Calculated properties

Crystal	Symmetry	System	Theory	Result	lab value
Zr6GeBi2	P-62m	-	r²SCAN	calculated band gap with SOC 0.00 eV	-
Ca0.65Sr0.35MoO4	I41/a	random alloy	HSE06	calculated band gap with SOC 5.00 eV; calculated bandgap bowing coefficient b 0.06 eV	-
CuB0.5Al0.5Se2	I-42d	chemically disordered alloy	HSE06	calculated band gap with SOC 2.47 eV	-
Y7Cu2Te2	Imm2	-	r²SCAN	calculated band gap with SOC 0.00 eV	-
LaAu3In7	R-3c	-	r²SCAN	calculated band gap with SOC 0.00 eV	-
CuMg14AlO16	P4/mmm	-	HSE06	calculated band gap with SOC 2.36 eV	-
TiZnSn	Amm2	-	r²SCAN	calculated band gap with SOC 0.00 eV	-
Nb2IrSe6	C2/m	-	r²SCAN+rVV10	calculated band gap with SOC 0.00 eV	-
TlNi2S2	I4/mmm	-	r²SCAN	calculated band gap with SOC 0.00 eV	band gap 0 eV (a metal, no gap)
La2Pt3AlSn4	P-4m2	-	r²SCAN	calculated band gap with SOC 0.00 eV	-
Cs3K2IrO6	C2/m	-	r²SCAN	calculated band gap with SOC 0.00 eV	-
VRh5Pt6	Immm	-	r²SCAN	calculated band gap with SOC 0.00 eV	-
Sb4Se3	R-3m	-	HSE06	calculated band gap with SOC 0.00 eV	-
LaNb6Sn5	R-3m	-	r²SCAN	calculated band gap with SOC 0.00 eV	-
Y8Ga3Te4Se	R-3m	-	r²SCAN+rVV10	calculated band gap with SOC 0.00 eV	-
ZnIn2Se3Te	I-4	chemically disordered alloy	HSE06	calculated band gap with SOC 1.49 eV; calculated bandgap bowing coefficient b 1.34 eV; SOC-corrected bandgap bowing parameter 1.28 eV	-
RhCu5Au6	Immm	-	r²SCAN	calculated band gap with SOC 0.00 eV	-
Ca0.25Sr0.75WO4	I41/a	chemically disordered alloy	HSE06	calculated band gap with SOC 5.92 eV; calculated bandgap bowing coefficient b 0.04 eV	-
La5AuSi2	I4/mcm	-	r²SCAN	calculated band gap with SOC 0.00 eV	-
Mg8IrAg2	C2/m	-	r²SCAN	calculated band gap with SOC 0.00 eV	-
Rh5PtGa4	P4/mmm	-	r²SCAN	calculated band gap with SOC 0.00 eV	-
MoPt9Zn2	P4/mmm	-	r²SCAN	calculated band gap with SOC 0.00 eV	-
Ba2Ag3Te4	Cmce	-	HSE06	calculated band gap with SOC 0.00 eV	-
La6Ag2AuC	P21/c	-	r²SCAN	calculated band gap with SOC 0.00 eV	-
Y2MgIr	P4/mmm	-	r²SCAN	calculated band gap with SOC 0.00 eV	-
Ga0.1Sc0.9TaO4	P2/c	random alloy	HSE06	calculated band gap with SOC 5.67 eV	-
Sc0.125Lu0.875VO4	I41/amd	chemically disordered alloy	HSE06	calculated band gap with SOC 4.43 eV; calculated bandgap bowing coefficient b 0.09 eV	-
BaMnIrP2	I-4m2	-	r²SCAN	calculated band gap with SOC 0.00 eV	-
Mg3GaSn2	C2/c	-	r²SCAN	calculated band gap with SOC 0.00 eV	-
Y2MgAu4Zn3	P-4m2	-	r²SCAN	calculated band gap with SOC 0.00 eV	-
Ti4Rh4Pt5	I4/m	-	r²SCAN	calculated band gap with SOC 0.00 eV	-
CaYIr4	F-43m	-	r²SCAN	calculated band gap with SOC 0.00 eV	-